{"compound": "CuNiCa4", "space_group": "C2/c, monoclinic", "method": "r²SCAN", "calculated band gap E_g [eV]": 0.00}
{"compound": "SnSc2P", "space_group": "Cmcm, orthorhombic", "system": "keeping the Sc2GaP lattice", "method": "rVV10", "calculated band gap E_g [eV]": 0.00}
{"compound": "Zn2GeSe4", "space_group": "I-42m, tetragonal", "method": "GW (G0W0@r²SCAN)", "calculated band gap E_g [eV]": 2.87}
{"compound": "CrNa2SbTe4", "space_group": "P2/m, monoclinic", "method": "HSE", "calculated band gap E_g [eV]": 0.28}
{"compound": "Zn2Pb2STe3", "space_group": "Pm, monoclinic", "method": "M06-SX", "calculated band gap E_g [eV]": 1.16}
{"compound": "AlInZr2", "space_group": "Cmmm, orthorhombic", "method": "N12-SX", "calculated band gap E_g [eV]": 0.00}
{"compound": "Pb3Sn3Se2Te4", "space_group": "Cm, monoclinic", "method": "HSE", "calculated band gap E_g [eV]": 0.52}
{"compound": "In2AuCa", "space_group": "Cmcm, orthorhombic", "system": "(110) slab, 8.4 Å slab", "expt.": "bulk In2AuCa (Cmcm): band gap 0 eV (metallic, no gap)", "method": "GGA-PBEsol", "calculated band gap E_g [eV]": 0.00}
{"compound": "CdNa2TeS", "space_group": "P3m1, trigonal", "method": "r²SCAN+rVV10", "calculated band gap E_g [eV]": 1.92}
{"compound": "Ta4Nb5", "space_group": "P-3m1", "method": "r²SCAN", "calculated band gap E_g [eV]": 0.00}
{"compound": "lead oxalate", "space_group": "C2/c, monoclinic", "method": "sX-LDA", "calculated band gap E_g [eV]": 4.07}
{"compound": "silicon monoselenide", "space_group": "Cmc21, orthorhombic", "method": "evGW0", "calculated band gap E_g [eV]": 1.45}